Simulation summary

| crystal | space group | case | theory | remark | result | observed |
|---|---|---|---|---|---|---|
| Ca3Pd8Au | No. 160 | - | DFT (r2SCAN) | - | absorption cross section per unit volume of a small sphere in water from 400 to 700 nm 21 μm²/μm³; absorption cross section per unit volume of a small sphere in water from 700 to 1350 nm 5.1 μm²/μm³ | - |
| SrAgP | P63/mmc | interstitial Ag | r2SCAN with HSE06 band edges | further charges may be stable | ZPL position for electron capture by a center of charge +1 0.59 eV; reorganization energy for electron capture by the q = +1 defect 0.56 eV; avg. phonon energy (e⁻ capture at q = +1) 5 meV; S (Huang–Rhys, lower bound) for e⁻ capture at q = +1 115.0; classical barrier for nonradiative electron capture in the +1 charge state 0.00 eV | - |
| Sc2MnAl | No. 123 | - | DFT (r2SCAN) | - | single-crystal elastic constant C11 102 GPa; single-crystal elastic constant C12 55.3 GPa; single-crystal elastic constant C13 58.0 GPa; single-crystal elastic constant C33 107 GPa; single-crystal elastic constant C44 72.5 GPa; single-crystal elastic constant C66 76.9 GPa | - |
| Mg2Rh3In5 | No. 15 | - | DFT (r2SCAN) | - | V/N 19.7 Å3/atom | - |
| RbK3(NO3)4 | No. 155 | - | DFT (r2SCAN) | - | average Bader volume per Rb atom 27.6 Å^3; average Bader volume per K atom 20.9 Å^3; average Bader volume per N atom 6.1 Å^3; average Bader volume per O atom 18.2 Å^3 | - |
| PtSbS | P213 | compare: mixture | RPBE against the same mixture relaxed again | - | energy above the competing-phase mixture (RPBE) 54 meV per atom | - |
| Ti3AsTe3 | No. 176 | - | r2SCAN+rVV10 | - | average Bader volume per Ti atom 11.0 Å^3; average Bader volume per As atom 24.9 Å^3; average Bader volume per Te atom 36.4 Å^3 | - |
| FeB-type HfSi | Pnma | holes | r2SCAN + spin-orbit coupling | The undoped crystal's own electrons and holes change the coefficient by 10 μV/K or more up to 10²¹ per cm³ at 300 K, up to 10²¹ at 600 K and up to 10²¹ at 900 K, and the second set's often at heavier doping and lower temperature too. Those values, of which some even have their sign reversed, hang on the overlap, and on giving electrons and holes the same relaxation time. HSE06 gives these bands no gap | maximum PF/τ at 300 K 0.047 ×10¹⁰ W/(m K² s); maximum PF/τ at 600 K 0.051 ×10¹⁰ W/(m K² s) | - |
| YPt2In | P21/m | - | DFT (r2SCAN) | - | V/N 20.2 Å3/atom | - |
| TaRu2 | No. 62 | - | DFT (r2SCAN) | - | mean imaginary part of the interband dielectric function from 800 to 2500 nm 46 | - |
| SrB2Br8 | C2/c | - | r2SCAN+rVV10 shifted to the HSE06 gap | - | direct absorption edge (α = 1 μm⁻¹) 5.66 eV; theoretical absorption onset energy minus bandgap 0.12 eV; direct absorption edge (α = 10 μm⁻¹) 6.23 eV; direct-transition absorption coefficient α(589 nm) 0.00 per μm; ideal solar conversion efficiency of a 0.5 micron thick PV cell without phonon-assisted absorption 0.0 % | - |
| Sr3BCNCl2 | No. 62 | - | DFT (r2SCAN) | - | shear modulus of elasticity 13.7 GPa; E 37.6 GPa; Poisson ratio (ν) 0.37; ρ 3.54 g/cm3; bulk modulus of elasticity 48.5 GPa; universal anisotropic index 13 | - |
| MgPd2Si | No. 63 | - | DFT (r2SCAN) | - | orbital-resolved DOS at E_F for Pd 4d (eV⁻¹ per Pd atom) 0.17; orbital-resolved DOS at E_F for Si 3p (eV⁻¹ per Si atom) 0.41 | - |
| SrGaO(BO3) | No. 56 | - | DFT (r2SCAN) | - | electron mass parallel to the c-axis 0.48 mₑ; electron effective mass along [100] 0.54 mₑ; electron effective mass m_e* along the b direction 0.55 mₑ | - |
| Sc2InAlN4 | No. 12 | - | GW (G₀W₀@r2SCAN) | - | theoretical E_g (direct) 3.068 eV | - |
| ordered Zr0.125Ti0.875N | No. 225 | neutral N-site vacancy, Wyckoff position 8c at (0.25, 0.25, 0.25), N-rich limit | DFT (r2SCAN) | - | unrelaxed E_form 3.23 eV; total magnetic moment change ΔM 0.0 μ_B | - |
| V5Si | No. 65 | under 3 GPa | PET-OMAD-S (machine-learned potential) | - | lowest zone-centre optic mode frequency (negative when imaginary) 163.4 cm^-1 | - |
| Sc4RuIr3 | I4/mmm | - | DFT (r2SCAN) | - | shear modulus of elasticity 86.0 GPa; E 222 GPa; Poisson ratio (ν) 0.29; ρ 10.8 g/cm3; bulk modulus of elasticity 174 GPa; universal anisotropic index 0.01 | - |
| Cs2NaIrO6 | No. 225 | - | DFT (r2SCAN) | - | theoretical E_g (direct) 0.645 eV | - |
| Mg2Sb2O7 | No. 12 | - | DFT-PBEsol | - | average ε_∞ 3.555; polarization-averaged long-wavelength refractive index 1.885 | - |
| chalcopyrite CuGaS2 | I-42d | - | SCAN | - | V/N 18.7 Å3/atom | volume 18.72 Å³/atom (diffraction) |
| TaMo2Se4Te2 | P3m1 | - | r2SCAN+D3(BJ) | - | unit-cell parameter a 3.386 Å; cell parameter along the c axis 20.89 Å; ρ 7.556 g/cm3; mean nearest-neighbor separation 2.622 Å | - |
| AcFe3(BO3)4 | No. 155 | - | r2SCAN+U | - | net spin moment 0.00 Bohr magnetons per atom | - |
| SbI5F6 | No. 2 | - | r2SCAN+rVV10 | - | V/N 25.7 Å3/atom | volume 27.74 Å³/atom (diffraction) |
| KSc2F7 | No. 65 | - | DFT (LDA) | doubtful: it includes the strain energy of another functional's geometry | formation energy from the elements -4.01 eV per atom | - |
| TaVO4 | No. 109 | start: r²SCAN | G₀W₀@r2SCAN | - | CBM spin splitting (G0W0, r²SCAN starting point) 0.62 eV; VBM spin splitting from G0W0 with an r2SCAN starting point 2.56 eV | - |
| Nb3PdCu | No. 107 | - | DFT (r2SCAN) | - | Bader partial charge averaged over Nb sites 0.42 e; Bader partial charge averaged over Pd sites -0.86 e; Bader partial charge averaged over Cu sites -0.39 e | - |
| Ti5Ru | No. 12 | (30-1) face | DFT (r2SCAN) | - | work function Φ 3.48 eV | - |
| CsNbN2 | No. 227 | electrons in the conduction band | HSE06 + spin-orbit coupling | - | Seebeck coefficient at 900 K and a carrier concentration of 1e+18 cm⁻³ -610 uV/K; Seebeck coefficient at 900 K and a carrier concentration of 1e+19 cm⁻³ -414 uV/K; Seebeck coefficient at 900 K and a carrier concentration of 1e+20 cm⁻³ -229 uV/K; Seebeck coefficient at 900 K and a carrier concentration of 1e+21 cm⁻³ -114 uV/K | - |
| Ti3Se2 | No. 139 | - | r2SCAN+rVV10 | - | unscreened Drude plasma frequency ħω_p 2.95 eV; lowest of the three principal unscreened plasma energies 0.73 eV; first (lowest) plasmon energy 8.20 eV; solar absorptance α_s (opaque) 57 %; daylight transmission at 10 nm thickness 36 %; bandwidth of hyperbolic dispersion 0.19 eV | - |
| amorphous C86H14 at 2.165 g/cm³ | - | - | r2SCAN+rVV10 | a learned potential made the glass | isotropic pressure 2.9 GPa | - |
| Zr4PtCu | No. 97 | - | WC | - | N(E) within ~0.2 eV of E_F 1.130 states/eV per atom | - |